Calculated properties

compound, space group, system, functional, remark, result, lab value
PbHfS3, Pnma, -, r2SCAN meta-GGA, -, electron density-of-states effective mass 1.8 m₀; effective density of states in the conduction band at 300 K 5.9e+19 per cm³; E_CB2 − E_CB1 0.00 eV; effective hole mass 1.1 m₀; hole density-of-states effective mass 1.7 m₀; effective DOS N_v (T = 300 K) 5.4e+19 per cm³, -
C6H15Cl3N3Sc, "P21/m, no. 11", -, r²SCAN+rVV10, -, elastic stiffness constant C44 7.1 GPa; elastic stiffness constant C55 3.9 GPa; elastic stiffness constant C66 2.3 GPa; elastic stiffness constant C15 -4.1 GPa; elastic stiffness constant C25 -0.2 GPa; elastic stiffness constant C35 2.5 GPa, -
Ba2Pd(PO4)2, "C2/m, no. 12", -, r2SCAN meta-GGA, -, EFG V_zz (Ba) -5.33 ×10²¹ V/m²; barium electric field gradient (EFG) asymmetry parameter 0.87; magnitude of the Ba quadrupole coupling constant 30.4 MHz; highest zero-field quadrupole resonance frequency of the Ba nuclei 17.0 MHz; EFG V_zz (P) -2.19 ×10²¹ V/m²; phosphorus electric field gradient (EFG) asymmetry parameter 0.81, -
BiSbTe3, "P2/m, no. 10", -, r²SCAN+rVV10, without LO-TO splitting, ω_max(Γ) 161 1/cm, "BiSbTe3 (alloy, R-3m): highest zone-centre phonon = 155.5 cm⁻¹ (Raman)"
nickel phosphorus triselenide, "R-3, no. 148", -, r²SCAN+rVV10, -, largest sphere-integrated spin magnetic moment 1.32 μB, -
amorphous Ge36Se64, -, -, r²SCAN+rVV10, a learned potential made the glass, clamped-ion relative permittivity 6.46; ε_static 9.42, -
LuHCl, "R-3m, no. 166", n-type conduction, HSE06+SOC, -, peak τ-scaled power factor σS²/τ at 300 K 3.1 ×10¹⁰ W/(m K² s); peak τ-scaled power factor σS²/τ at 600 K 9.1 ×10¹⁰ W/(m K² s); peak τ-scaled power factor σS²/τ at 900 K 15 ×10¹⁰ W/(m K² s), -
CuNi2AsO6, "R3, no. 146", -, r²SCAN+U shifted to the HSE06 gap, -, RI (long-wavelength limit) 3.16; high-frequency dielectric constant 9.97; n at 589 nm 1.31; long-wavelength birefringence 0.235; birefringence at 589 nm 0.434; direct absorption edge (α = 1 μm⁻¹) 1.37 eV, -